| crystal | symmetry | case | functional | remark | result | experiment |
|---|---|---|---|---|---|---|
| CH$_{3}$NH$_{3}$SnCl$_{3}$ | Pm | - | HSE06 hybrid DFT | - | computed band gap E$_{g}$ 2.8 eV | - |
| Au2Be | I4/mmm | - | DFT-LDA | - | magnetic moment 0.0 Bohr magnetons per atom | - |
| tetragonal germanium(IV) oxide | - | complex formed by Al substituting for Ge and N substituting for O (Al$_{Ge}$–N$_{O}$) | r2SCAN meta-GGA | Al_Ge–N_O(+3) has rearranged away from the named sites; the host may rearrange around N_O(+4) | binding energy E$_{b}$ for Al$_{Ge}^{-1}$ + N$_{O}^{+4}$ -> (Al$_{Ge}$-N$_{O}$)$^{+3}$ (energy released on pairing) 2.73 eV | - |
| Sr2Pt3AuSi4 | P-4m2 | (101) surface, ending in half a plane of Sr over AuSi and, on the other side, ending in half a plane of Sr over PtSi | r2SCAN meta-GGA | - | averaged surface energy E$_{surf}$ 1.13 J/m^2; mean direction-averaged surface stress (tensile positive) 1.4 N/m | - |
| alpha-plumbous oxide | - | +1% uniaxial strain along [110] | DFT-LDA | - | mean atomic volume 19 Å³/atom | unstrained PbO (P4/nmm): volume 19.83 Å³/atom (295 K, diffraction) |
| hexagonal Bi$_{2}$Ge$_{2}$Te$_{5}$ | P$\bar{3}$m1 | - | G₀W₀@HSE06 with spin-orbit coupling | - | signed inversion gap at the G0W0 level (negative when bands are inverted) -0.01 eV; G0W0 class margin 0.01 eV | - |
| cubic CaO(100) grown on tetragonal BaZrN$_{2}$(001) | - | - | r2SCAN+rVV10 | - | interfacial work of separation 0.523 J/m^2; shortest film–substrate distance 2.66 angstrom; interfacial dipole energy 0.307 eV | - |
| SnPbSSe | P2/m | - | DFT-LDA | without LO-TO splitting | top zone-centre optical mode 208 1/cm | - |
| Pd$_{4}$AgSe$_{8}$ | F$\bar{4}$3m | - | r2SCAN meta-GGA | - | orbital-resolved DOS at E$_{F}$ for Ag 4d (eV⁻¹ per Ag atom) 0.055; orbital-resolved DOS at E$_{F}$ for Pd 4d (eV⁻¹ per Pd atom) 0.43; orbital-resolved DOS at E$_{F}$ for Se 4p (eV⁻¹ per Se atom) 0.45 | - |
| monoclinic hafnium(IV) oxide | P2$_{1}$/c | complex formed by Lu substituting for Hf and N substituting for O (Lu$_{Hf}$–N$_{O}$) | PBE0 | - | binding energy E$_{b}$ for Lu$_{Hf}^{-1}$ + N$_{O}^{-1}$ -> (Lu$_{Hf}$-N$_{O}$)$^{-2}$ (energy released on pairing) -0.40 eV | - |
| Rh$_{5}$Ca$_{2}$B$_{2}$Sb | P4/mbm | - | r2SCAN meta-GGA | - | abs. cross section per particle volume (small sphere in water, 400–700 nm) 15 μm²/μm³; abs. cross section per particle volume (small sphere in water, 700–1350 nm) 6.7 μm²/μm³ | - |
| Sr6BiSe4 | Cmcm | - | r2SCAN+rVV10 | - | electron population outside the atomic regions per formula unit 0.32 | - |